Ni4TeSe3S4 in R3
functional: r2SCAN
largest atomic moment: 1.27 μB
magnetisation: 0.00 T
lead of parallel spins over the best other order: -105 meV per magnetic atom

ZrW3TiC5 in R3m
functional: PBEsol
density of states within about 0.2 eV of the Fermi level: 0.431 states/eV per atom

wurtzite InP in P6$_3$mc, No. 186, uniaxially strained by +0.8% along [1$\bar{1}$00]
functional: GW (G0W0 from PBEsol)
calculated band gap: 1.17 eV
observed: InP (P63mc): band gap = 1.42 eV (nanostructure, 300 K, photoluminescence)

NaCuMgTe2 in R3m
functional: r2SCAN
formation energy: -0.76 eV per atom